Calculated properties

formula, symmetry, system, functional, remark, computed E_g [eV], measured
Li7Ni2, "P-31m, #162", -, HSE06 hybrid DFT, -, 0.00, -
ordered Ba0.25Sr0.75ZrO3, "Pm, #6", -, HSE06 hybrid DFT, -, 5.13, -
Mg6Se5S, C2/m, -, HSE06 hybrid DFT, -, 2.78, -
TlLaTeS, "R-3m, #166", -, HSE06 hybrid DFT, -, 1.80, -
Ba5Si8O21, "C2/c, #15", -, r2SCAN meta-GGA, -, 5.22, -
Cs2PbBr2F2, "I4/mmm, #139", -, r²SCAN+rVV10, -, 3.59, -
In3AlNSb3, "Amm2, #38", strained +1.5% in shear between [010] and [001], DFT-LDA, -, 0.00, -
BaTiSe3, "Cmc2_1, #36", -, r2SCAN meta-GGA, -, 0.00, BaTiSe3 (P31c): band gap = 0.2 eV (lowest absorption edge in polarised infrared transmission)
Y2ZnF8, "P2_1/c, #14", -, DD-r²SCANH with spin-orbit coupling, -, 11.08, -
ordered In0.25Ga0.75P0.25Sb0.75, "Amm2, #38", +3% biaxial (100) strain at constant perpendicular cell length, HSE06 hybrid DFT, -, 0.15, -
Mo3Fe8Ru, "P3m1, #156", -, HSE06 hybrid DFT, -, 0.00, -
Mn2InGaO6, R3, -, HSE06 hybrid DFT, -, 1.69, -
La4FeAg, "C2/c, #15", -, r2SCAN meta-GGA, -, 0.00, -
Nd3InS6, "Pnnm, #58", -, HSE06 hybrid DFT, 4f levels left out, 1.70, -
LiInGeO4, "P4_122, #91", -, HSE06 hybrid DFT, -, 4.34, -
Ni2Ge3O8, "Cmce, #64", -, r²SCAN+U, -, 2.20, -
Ag4SrP2, "R-3m, #166", -, r2SCAN meta-GGA, -, 0.00, -
Sr3Mg2CoO6, "C2, #5", -, evGW@r²SCAN, -, 3.26, -
YCr2S4, Imma, -, r2SCAN meta-GGA, -, 0.32, -
YBiO2Se, "Cmcm, #63", (100) in-plane biaxial strain of +1.2%, M06-SX, -, 2.46, -
Ac2SnCl2, "P-3m1, #164", -, HSE06 hybrid DFT, -, 0.90, -
ThNiAl, P-62m, -, r2SCAN meta-GGA, -, 0.00, -
BaPtSbGe2, "Fmm2, #42", -, DFT (PBEsol), -, 0.00, -
CoIrSb2, "P-3m1, #164", -, HSE06 hybrid DFT, -, 0.00, -